At the DSH level, CdSb2PbO6 (R3) shows a computed Eg (direct) of 3.455 eV. At the PBE0 level, B2PN (R3m) shows a computed Eg (direct) of 3.098 eV. According to HSE06, CsLi2P (R-3m) has a computed Eg (direct) of 1.383 eV. According to MN15-L, Ba2HgO2Br2 (C2/m) (uniaxially strained by +2.4% along [001]) has a computed Eg (direct) of 4.434 eV. At the HSE06 level, β-cristobalite SiO2 (I-42d) (biaxial ε∥ = -0.8%, (001) plane) shows a computed Eg (direct) of 7.637 eV, an E_strained − E_unstrained of 0.353 meV per atom and an average in-plane normal stress (+ tensile, − compressive) of -0.372 GPa. In experiments on unstrained SiO2 (P42/mnm), the optical gap is 8.75 eV (single crystal, 290 K, optical absorption threshold). At the r2SCAN level, RbNaSn2Cl6 (R3) (in the unit cell of KNaSn2Cl6) shows a computed Eg (direct) of 3.491 eV. According to LMBJ, hexagonal WSi2 (biaxial ε∥ = +2%, (10-10) plane) (remark: doubtful: the gap is so narrow that the bands may be crossed or inverted) has a computed Eg (direct) of 0.587 eV. According to PBEsol+D3, GaAl2As3 (P3m1) has a computed Eg (direct) of 1.114 eV. According to r2SCAN0, Al5As3Sb2 (Imm2) has a computed Eg (direct) of 2.245 eV. At the r2SCAN level, HgPbZn2S3Se (Cm) (in the unit cell of CdHgZn2S3Se) shows a computed Eg (direct) of 1.663 eV. At the HSE06 level, Cs2Cu2ZrTe4 (C222) (-2.25% biaxial strain in the (001) plane, other dimensions held) shows a computed Eg (direct) of 2.386 eV, an E_strained − E_unstrained of 6.917 meV per atom and an average in-plane normal stress (+ tensile, − compressive) of -1.310 GPa. At the HSE06 level, the (010) surface of SrWO4 (P2/c) (5.8 Å film) shows a computed Eg (direct) of 6.276 eV. According to r2SCAN0+SOC, Rb2PoI6 (I4/m) has a computed Eg (direct) of 2.536 eV. At the r2SCAN+D3(BJ)-ATM level, the (001) surface plane of Ba2In2O5 (C2/m) (t_film = 11.9 Å) shows a computed Eg (direct) of 1.729 eV. Measurements on Ba2In2O5 (Ima2) find an optical gap of 2.94 eV (at an unstated temperature, by diffuse reflectance spectroscopy, on a polycrystal). According to HSE06+D3(BJ), C6H4S4 (P21/c) (P = 4.5 GPa) has a computed Eg (direct) of 1.746 eV. At the LAK level, 4H-Ge (P63/mmc) shows a computed Eg (direct) of 0.170 eV. According to HSE06, the (010) surface plane of Sr2ScBiO6 (P21/c) (t_film = 5.8 Å) has a computed Eg (direct) of 3.064 eV. According to GW (G0W0@r2SCAN), CoRh3P4S4 (R3) has a computed Eg (direct) of 2.112 eV. At the HSE06 level, thortveitite-type Lu2Si2O7 (shear strain of +3.38% between the [001] and [010] directions) shows a computed Eg (direct) of 6.493 eV, an E_strained − E_unstrained of 3.613 meV per atom and a shear component of the stress tensor of 2.714 GPa. As measured, unstrained Lu2Si2O7 (C2/m) has an optical gap of 7.15 eV (10 K, exciton peak in synchrotron VUV luminescence excitation). At the WC level, AgGa2S3I (Cm) shows a computed Eg (direct) of 0.950 eV. At the B3LYP level, CaAuF5 (P-1) (remark: doubtful: it relaxed to a cell whose proportions differ from the given one's by over 8%) shows a computed Eg (direct) of 4.758 eV. According to evGW0@r2SCAN, Cs2SeSO5 (P1) has a computed Eg (direct) of 7.100 eV. At the PBEsol level, Al2AsSb (R3m) shows a computed Eg (direct) of 0.412 eV. According to r2SCAN0, SrHfV2O8 (P-3m1) has a computed Eg (direct) of 5.910 eV. According to DSH, CdAu2F8 (C2/m) has a computed Eg (direct) of 6.377 eV. According to PBEsol, cubic Mg2Si (+3% biaxial (110) strain at constant perpendicular cell length) (remark: doubtful: the gap is so narrow that the bands may be crossed or inverted) has a computed Eg (direct) of 1.392 eV. Experimentally, unstrained Mg2Si (Fm-3m) has a smallest direct gap of 2.17 eV (roughly, at 77 K, by reflectivity). According to rSCAN, YAgTe2 (Pmm2) (remark: doubtful: the gap is so narrow that the bands may be crossed or inverted) has a computed Eg (direct) of 0.821 eV. At the HSE06 level, Sc2CdGeO5 (P3m1) shows a computed Eg (direct) of 3.089 eV and a median of the optical transition energies of 7.226 eV. At the r2SCAN50 level, Cu2Al2SSe3 (C2) shows a computed Eg (direct) of 5.407 eV. At the r2SCAN0 level, Ga4BSbAs4 (Imm2) shows a computed Eg (direct) of 1.405 eV. According to r2SCAN+D3(BJ)-ATM, RaSr2Se3 (P-3m1) (biaxial ε∥ = +2%, (11-20) plane) has a computed Eg (direct) of 2.881 eV. According to HSE06+D3(BJ), C20H17N3O3 (P1) (at 1.5 GPa) has a computed Eg (direct) of 4.081 eV.